Computed values

A-site-ordered perovskite NdCu₃Ru₄O₁₂ by r²SCAN -> elastic constant C11 401 GPa, elastic constant C12 156 GPa, elastic constant C44 75.2 GPa
cubic TiN (100) on a cubic NaF (100) substrate by r²SCAN+rVV10 (remark: this method failed a lab check: work of separation) -> work of separation per unit area 0.363 J/m^2
wurtzite magnesium telluride by revPBE -> calculated direct band gap 2.40 eV; vs lab value: band gap = 3.49 eV (β, wurtzite, direct)
Si (111) with a Hf₃Si₂ overlayer, with segregated Ga by r²SCAN with HSE06 band edges (remark: this method failed its lab check) -> barrier height ΦBn 0.49 eV, barrier height ΦBp 0.63 eV
SrNiZn₂ (space group Cmcm, no. 63) by r²SCAN -> EFG Vzz (Sr) -6.34 ×10²¹ V/m², (Vxx − Vyy)/Vzz at the Sr site 1, Sr quadrupolar coupling magnitude 46.8 MHz, frequency of the uppermost Sr NQR line 7.13 MHz, EFG Vzz (Ni) 2.60 ×10²¹ V/m², (Vxx − Vyy)/Vzz at the Ni site 0.09
NbCr2 (space group P63/mmc) by r²SCAN -> bulk modulus (K) 219 GPa; vs lab value: NbCr2 (Fd-3m): bulk modulus = 229.4 GPa (experiment quoted from Chu et al. 1995)
Hg0.114Zn0.886Se (space group F-43m), random alloy by HSE -> calculated E_gap with SO coupling 1.94 eV, calculated bowing parameter b of the energy gap 1.22 eV
Ba₄In₂Te₂Se₅ (space group P4/mbm, no. 127) by r²SCAN+rVV10 -> energy spacing of the two uppermost valence bands 0.00 eV